Calculated properties

## CsSnIO$_{6}$ (P312, trigonal)
HSE06 results
computed band-gap energy: 4.17 eV

## Sr2MnNbO6 (I4/m)
r2SCAN + spin-orbit coupling results
magnetocrystalline anisotropy coefficient: 1.06 MJ/m³
MAE: 0.82 meV per magnetic atom

## AgBi2Se3Cl (P21/m), Er on Bi's site, site 2e at 0.19 0.25 0.93, in the growth that favours it most
r2SCAN+rVV10 with HSE06 band edges results
formation energy with the Fermi level at midgap: 0.87 eV

## PdSbO$_{4}$ (P2$_{1}$/c, monoclinic)
r²SCAN results
shear modulus: 60 GPa
Young's modulus: 162 GPa

## K$_{5}$RbAu$_{2}$Br$_{4}$ (C2, monoclinic)
MACE-MPA-0 (machine-learned potential) results
polycrystalline transverse sound velocity: 1.365 km/s
Debye temperature (elastic): 134.2 K

## L10 NbIr, uniaxial ε_[001] = +2%, ε$_{⊥}$ = 0
LDA results
remark: doubtful
elastic strain energy: 9.438 meV/atom

## monoclinic HfO$_{2}$ (P2$_{1}$/c, monoclinic), defect pair of lanthanum replacing hafnium and a vacant oxygen site
r²SCAN results
minimum energy found with respect to the nearest pair for charge +1 and defect–defect distance 4.87 Å: 1.12 eV
minimum energy found with respect to the nearest pair for charge +1 and defect–defect distance 4.98 Å: 1.06 eV

## Ca$_{2}$RhAg (P4/mmm, tetragonal)
r²SCAN results
CIELAB lightness L*: 85
color coordinate a*: 2
b* value: 4
chroma C*: 4

## Sm$_{2}$O$_{2}$S (P$\bar{3}$m1, trigonal), at T = 600 K
r²SCAN results
κ$_{lat}$ (a axis): 7.6 W/(m K)
b-axis lattice thermal conductivity: 7.6 W/(m K)
κ$_{L}$ along c: 5.3 W/(m K)

## RuSn$_{2}$ (I4/mcm, tetragonal)
r²SCAN results
DOS near E$_{F}$ (about ±0.2 eV): 0.615 states/eV per atom

## rock-salt LaTe (Fm-3m)
optB86b-vdW results
bulk modulus: 60 GPa
experiment: bulk modulus 55 GPa

## LaGaSe$_{2}$ (Pm, monoclinic)
AMSET (on r2SCAN's bands) results
electron mobility μ$_{n}$ in the solar cell: 51.0 cm²/Vs
hole drift mobility in the PV cell: 81.7 cm²/Vs

## Ca2MgMoO6 (P21/c), at 300 K
r²SCAN results
median phonon mean free path for heat conduction: 33 nm
median group speed of heat-conducting phonon modes: 3.8 km/s
median phonon lifetime (heat-carrying modes): 7.5 ps

## Mo(110) on YSi(010) (CrB structure)
r2SCAN+rVV10 results
work of separation (WoS): 2.68 J m⁻²
work of adhesion W$_{ad}$ (at most 2γ_metal): 2.68 J m⁻²
equilibrium contact angle: 102 °
interface distance d$_{int}$: 1.82 angstrom

## RaSiH$_{6}$ (R$\bar{3}$m, rhombohedral)
r²SCAN results
electron effective mass m*: 0.33 m0

## PbPtTe (P213)
r²SCAN results
shear modulus: 42 GPa
Young's modulus: 110 GPa